crystal & symmetry & case & theory & remark & result & lab value \\
\hline
NaCl-type lanthanum antimonide & - & - & r2SCAN meta-GGA & - & bulk modulus 55 GPa & bulk modulus 71.5 GPa \\
Ti2GaSb3 & P-4m2 & - & r2SCAN meta-GGA & - & shear modulus 72.7 GPa; Young's modulus 175 GPa; Poisson ratio 0.20; density 7.24 g/cm³; hydrostatic bulk modulus 98.1 GPa; universal anisotropy index 0.15 & - \\
Am5CmN6 & C2/m & - & r2SCAN meta-GGA & - & site moments (Cm) 6.51 μB & - \\
In5Al3P2As6 & Cm & C substituting for P (next to 2 Al and 2 In), 1 in 4 & r2SCAN meta-GGA & - & lattice constant a 27.29 Å; lattice constant b 4.064 Å; lattice constant c 7.170 Å; mean distance from the doped site to its 4 nearest neighbours 2.150 Å; change in volume per atom -3.066 % & - \\
Na4Sc3InS8 & R-3m & - & r2SCAN shifted to the HSE06 gap & - & computed onset above band gap 0.13 eV; onset of direct absorption at 10 per μm 3.41 eV; direct absorption at 589 nm 0.00 per μm; efficiency of an ideal solar cell 0.5 μm thick by direct absorption 12.6 % & - \\
Nb2CoRh5 & Amm2 & - & r2SCAN meta-GGA & - & field gradient Vzz (Co) -2.50 ×10²¹ V/m²; field gradient's asymmetry (Co) 0.39; quadrupole coupling size (Co) 25.4 MHz; highest NQR line (Co) 5.35 MHz & - \\
Na3La2NpTe6 & C2/m & - & r2SCAN+rVV10 shifted to the HSE06 gap & - & refractive index at long wavelengths 2.58; electronic permittivity 6.65; refractive index at 589 nm 3.04; birefringence at long wavelengths 0.198; birefringence at 589 nm 0.492; onset of direct absorption at 1 per μm 2.06 eV & - \\
LaMg2Ag & Cmcm & - & r2SCAN meta-GGA & - & states at the Fermi level 0.58 per eV per atom & - \\
BiGaO3 & R3c & - & r2SCAN meta-GGA & - & electrons per atom (filled shells, Bi 6s) 1.8; band centre from the valence band top (filled shells, Bi 6s) -8.08 eV; electrons per atom (filled shells, Bi 6p) 1.3; band centre from the valence band top (filled shells, Bi 6p) -3.38 eV; electrons per atom (filled shells, Ga 4s) 0.5; band centre from the valence band top (filled shells, Ga 4s) -6.07 eV & - \\
Ag(110) [Fm-3m]/V2C(110) [Pbcn] interface & - & - & r2SCAN+rVV10 & - & work of separation 3.48 J/m²; shortest distance across 2.66 Å; contact potential 0.360 eV & - \\
AlReCl8 & Cmcm & - & r2SCAN+rVV10 & - & magnetisation 0.090 T & - \\
IrAlF6 (10-10) surface & R-3 & 4.3 Å film & HSE06 hybrid DFT & - & surface ionization energy 8.51 eV & - \\
Zr8Pd3Ag & P4/mmm & - & r2SCAN meta-GGA & - & nearest neighbours (Zr–Pd) 2.90 Å; nearest neighbours (Zr–Ag) 3.02 Å & - \\
Ce2(C3H2O6)3·6H2O & R32 & - & r2SCAN+rVV10 & - & energy above hull 72 meV/atom; cohesive energy 4.90 eV/atom; density 2.32 g/cm³ & - \\
As4Se3Te3 & Cm & - & evGW@r2SCAN & - & computed smallest direct gap 0.750 eV & - \\
C & Fd-3m & Mg on C's site next to a vacancy of C & r2SCAN meta-GGA & Mg_C–v_C(-3) may not be converged & binding energy (positive if they attract) (Mg_C(-2) + v_C(-1) → Mg_C–v_C(-3)) 6.47 eV & - \\
Y2RuRhZn & Imm2 & - & r2SCAN meta-GGA & - & elastic constant (C44) 20.8 GPa; elastic constant (C55) 35.5 GPa; elastic constant (C66) 43.6 GPa & - \\
AlVMoO7 & Pnma & - & r2SCAN meta-GGA & - & volume 14.0 Å³/atom & volume 13.99 Å³/atom (293 K, diffraction) \\
Na2ZnGeO4 & Pc & - & r2SCAN meta-GGA & - & field gradient Vzz (Zn) 0.97 ×10²¹ V/m²; field gradient's asymmetry (Zn) 0.66; quadrupole coupling size (Zn) 2.87 MHz; highest NQR line (Zn) 0.803 MHz; field gradient Vzz (Ge) -0.76 ×10²¹ V/m²; field gradient's asymmetry (Ge) 0.38 & - \\
LuAP perovskite & - & - & HSE06 hybrid DFT & - & lattice thermal conductivity along a at 300 K by the Boltzmann equation in HSE06 9.78 W/(m K); lattice thermal conductivity along b at 300 K by the Boltzmann equation in HSE06 11.00 W/(m K); lattice thermal conductivity along c at 300 K by the Boltzmann equation in HSE06 11.00 W/(m K); free path beyond which half of the heat is carried at 300 K by the Boltzmann equation in HSE06 81.3 nm; mean lattice thermal conductivity with one isotope of each element at 300 K by the Boltzmann equation in HSE06 10.62 W/(m K); share of the heat-carrying phonons' scattering that is by four-phonon collisions at 300 K by the Boltzmann equation in HSE06 6.3 % & thermal conductivity 11 W/(m K) (perovskite, single crystal, 298 K, undoped, approximate average of literature data), thermal conductivity 11 W/(m K) (perovskite, single crystal, undoped, approximate literature average) \\
SiO2(10-10) [P3_221]/LiB3O5(100) [Pna2_1] interface & - & - & r2SCAN+rVV10 & - & shortest distance across 1.40 Å & - \\
Sb2O2(SO4) & P2_12_12 & hole carriers & r2SCAN with spin–orbit coupling & - & highest power factor over relaxation time (300 K) 17 ×10¹⁰ W/(m K² s); highest power factor over relaxation time (600 K) 30 ×10¹⁰ W/(m K² s); highest power factor over relaxation time (900 K) 36 ×10¹⁰ W/(m K² s) & - \\
Tl2CuCoF6 & I4/mmm & - & r2SCAN+U & - & net magnetic moment 0.20 μB/atom & - \\
TaAlB4 & P6/mmm & - & DFT (PBEsol) & - & shear modulus 182 GPa; Young's modulus 433 GPa & - \\
C7H7CuNO6 & C2/c & - & r2SCAN+rVV10 & - & site moments (N) 0.04 μB; site moments (Cu) 0.71 μB & - \\
Y4Zr3O12 & P-1 & hole carriers & HSE06 with spin–orbit coupling & - & Seebeck coefficient at 300 K (doping 1e+18 per cm³) 724 μV/K; Seebeck coefficient at 300 K (doping 1e+19 per cm³) 526 μV/K; Seebeck coefficient at 300 K (doping 1e+20 per cm³) 331 μV/K; Seebeck coefficient at 300 K (doping 1e+21 per cm³) 150 μV/K & - \\
CaRhAl5 & P4/mmm & - & r2SCAN meta-GGA & - & formation energy -0.50 eV/atom & - \\
scheelite-type lutetium arsenate & - & - & r2SCAN meta-GGA & - & volume 11.2 Å³/atom & LuAsO4 (I41/amd): volume 12.53 Å³/atom (diffraction) \\
Ti3O5(OH)2 (hydrogen trititanate) & C2/m & - & r2SCAN+rVV10 & - & energy above hull 89 meV/atom; cohesive energy 5.99 eV/atom; density 3.12 g/cm³ & - \\
CTeO5 & C2/c & - & r2SCAN+rVV10 & - & formation energy -0.96 eV/atom & - \\
La4BiSeS2 & P2/m & - & r2SCAN+rVV10 & - & states at Fermi level with spin-orbit coupling 0.46 per eV per atom & - \\
Sr2MgBiSb & Cmc21 & at 300 K & r2SCAN+rVV10 & - & frequency below which heat is carried (50%) 32 cm-1; frequency below which heat is carried (90%) 81 cm-1 & - \\